## orthorhombic In₃N₂Zr₇ [Cmmm]
r²SCAN results
C44: 49.3 GPa
C55: 75.8 GPa
C66: 30.0 GPa

## tetragonal NiRh₅ [P4/mmm], +2% uniaxial deformation along [001]
HSE results
DOS near EF (about ±0.2 eV): 0.855 states/eV per atom
strain energy Es: 4.712 meV per atom
stress along the uniaxial loading direction (positive for tension): 5.536 GPa

## monoclinic yttria [C2/m]
HSE results
C33: 184.6 GPa
C44: 86.64 GPa
Poisson's ratio (Hill): 0.352
longitudinal wave velocity of the polycrystalline aggregate: 6.247 km/s
vt (polycrystal): 2.984 km/s
elastic-constant Debye temperature TD: 420.2 K
expt.: Y2O3 (Ia-3): Poisson's ratio = 0.3 (polycrystal, 99.99% dense, ultrasonic pulse-echo), longitudinal speed of sound = 6.876 km/s (polycrystal, 99.99% dense, ultrasonic pulse-echo), transverse speed of sound = 3.67 km/s (polycrystal, 99.99% dense, ultrasonic pulse-echo), Debye temperature = 460 K (approximate)

## Ca3SiO5 [P63mc]
r²SCAN results
maximum Pockels coefficient r_max: 1.90 pm/V
max. electro-optic FOM (n³r): 9.93 pm/V
max. EO figure of merit n³r/εr (εr parallel to the field): 0.73 pm/V

## Sc4Pt5In [P4/mmm], (100) surface, ending in 5 Pt over Sc4In
r²SCAN results
vacuum work function: 4.97 eV

## tetragonal GeN₈Si₄Sn [I4̄]
r²SCAN results
mean atomic volume: 10.7 Å^3/atom

## rhombohedral GaSeY₂ [R3̄m]
r²SCAN results
interband imaginary permittivity ε″ at 0.5 eV: 11
interband imaginary permittivity ε″ at 0.75 eV: 18
interband imaginary permittivity ε″ at 1 eV: 22
interband imaginary permittivity ε″ at 1.25 eV: 21
interband imaginary permittivity ε″ at 1.5 eV: 18
interband imaginary permittivity ε″ at 2 eV: 10

## monoclinic Hg₂O₄S₃ [C2]
QSGW results
theoretical energy band gap: 4.33 eV